DFT results

Compound & Symmetry & Case & Functional & Remark & Result & measured \\
\hline
CdGa2S2Se2 & C2, no. 5 & - & GGA-PBE & doubtful: it includes the strain energy of another functional's geometry & E_form -0.67 eV per atom & - \\
RbSbF6 & Fm-3m, no. 225 & - & r2SCAN meta-GGA & - & ρ_calc 2.58 g cm⁻³; decomposition energy ΔE_d (compound minus competing phases) 32 meV atom⁻¹; cohesive energy 3.83 eV per atom & - \\
InSn & Pmmm, no. 47 & - & r2SCAN meta-GGA & - & magnetic moment 0.00 μB per atom & - \\
(010) Cd3ZnSe4 surface & Cm, no. 8 & 6.3 Å film & rSCAN & - & theoretical E_gap 2.25 eV & - \\
SmIr3B2 & P6/mmm, no. 191 & - & r2SCAN meta-GGA & - & ρ_calc 15.28 g cm⁻³; decomposition energy ΔE_d (compound minus competing phases) 20 meV atom⁻¹; total density of states (TDOS) at E_F 0.30 per eV per atom & - \\
Ca2AlTaO6 & P4/mmm, no. 123 & - & GGA-PBE & - & mean atomic volume 11.8 Å³/atom & - \\
LaY3I6 & Cm, no. 8 & - & r²SCAN+rVV10 & - & ρ_calc 5.12 g cm⁻³; cohesive energy 3.93 eV per atom & - \\
LaSF & P4/nmm, no. 129 & -1.5% biaxial strain in the (001) plane & GGA-PBEsol & - & theoretical minimum direct band gap 1.203 eV & unstrained LaSF (P4/nmm): band gap = 2.71 eV (powder, diffuse reflectance) \\
half-Heusler NaZnAs & - & - & LAK & - & theoretical E_gap 0.67 eV & - \\
antiperovskite Li3HS & - & - & r2SCAN meta-GGA & - & mean atomic volume 10.9 Å³/atom & - \\
Fe3As & I4/mmm, no. 139 & - & r2SCAN meta-GGA & - & mean atomic volume 12.6 Å³/atom & - \\
Rb2HfI4Br2 & I4/mmm, no. 139 & - & r2SCAN meta-GGA & - & magnetic moment 0.00 μB per atom & - \\